Computed values

formula & symmetry & case & experimental value & functional & volume [A^3/atom] \\
\hline
FrKMnF$_5$ & Pmmm & - & - & GGA-PBEsol & 19.5 \\
EuAgSeF & P4/nmm & uniaxial strain ε = +3% along [110] & unstrained EuAgSeF (P4/nmm): volume = 19.89 Å³/atom (293 K, diffraction) & PET-OMat-S (machine-learned potential) & 20.3 \\
Cs$_3$Sr$_2$F$_7$ & I4/mmm & - & - & r²SCAN & 22.9 \\
HfZrC & C2/m & - & - & r²SCAN & 16.8 \\
FeRu$_3$ & Pmmn & - & - & r²SCAN & 13.1 \\
Zr2Nb3Ge4 & P21/c & - & - & r²SCAN & 17.6 \\
Y$_2$Sc$_3$O$_7$ & C2/m & - & - & r²SCAN & 11.8 \\
Ba$_8$V$_7$O$_{22}$ & R$\bar{3}$m & - & volume = 14.90 Å³/atom (diffraction) & r²SCAN & 15.0 \\
SnGeO$_4$ & Cmmm & biaxially strained by +2.4% in the (100) plane & - & rigid-ion Morse (force field) & 11.0 \\
Ni$_2$InP & Pmmn & - & - & r²SCAN & 14.4 \\
HfTiO & P2/c & 2/2 superlattice & - & SevenNet-0 (machine-learned potential) & 13.6 \\
MgHg5S6 & R32 & - & - & GGA-PBEsol & 24.6 \\
MgAs$_2$Se$_4$ & R$\bar{3}$m & - & - & r2SCAN+rVV10 & 22.6 \\
Fe$_2$ZrGa & Pmma & - & - & r²SCAN & 15.2 \\
Ca2Au5Al3 & Cmc21 & - & - & r²SCAN & 19.6 \\
MgCdTe$_2$ & P4/mmm & - & - & HSE & 27.2 \\
MnRh5 & Cmmm & - & - & r²SCAN & 13.7 \\
MnMoIr$_6$ & P$\bar{3}$m1 & 2/2 superlattice & - & PET-OMat-S (machine-learned potential) & 14.3 \\
CrBi$_4$Te$_7$ & C2/m & biaxially strained by +0.8% in the (010) plane & - & r²SCAN & 34.6 \\
NbCo$_4$Al$_3$ & I4/mmm & biaxially strained by -1% in the (001) plane & - & r²SCAN & 12.1 \\
Pb$_5$S$_3$Se$_2$ & R$\bar{3}$m & uniaxial strain ε = -3% along [0001] & - & SevenNet-l3i5 (machine-learned potential) & 28.0 \\
FrCuO$_2$ & Cmcm & - & - & r²SCAN & 23.0 \\
BaCaRh$_2$Si$_2$ & P4mm & - & - & r2SCAN+rVV10 & 23.6 \\
Ba$_5$SrS$_2$Se$_4$ & C2/m & - & - & r²SCAN & 34.6 \\